Experimental results

When Mn2Hg2SF6 (Fd-3m, Z = 8, diffraction) is measured, the volume of the unit cell is 1320 Å³.
When PuSiO4 (α, tetragonal, I41/amd, Z = 4) is measured, the volume of the unit cell is 297 Å³.
When CsUNbO6 (P21/c, Z = 4, diffraction) is measured, the volume of the unit cell is 666 Å³.
Researchers measured Pb3(PS4)2 (cubic, P213, 52 atoms per cell, single crystal, single-crystal X-ray diffraction) and found that its volume of the unit cell is 1300 Å³.
When GeSb2Te4 (stable, layered, R-3m, hexagonal axes, Z = 3) is measured, the volume of the unit cell is 640 Å³.
Researchers measured Rb2CO3 (α, P63/mmc, 12 atoms per cell, 838 K) and found that its volume of the unit cell is 235 Å³.
When NbCl4F (P-1, Z = 4, diffraction) is measured, the volume of the unit cell is 648 Å³.
When Cr(H2O)6Cl3 (J2_2 type, R-3c, hexagonal axes, 132 atoms per cell) is measured, the volume of the unit cell is 1470 Å³.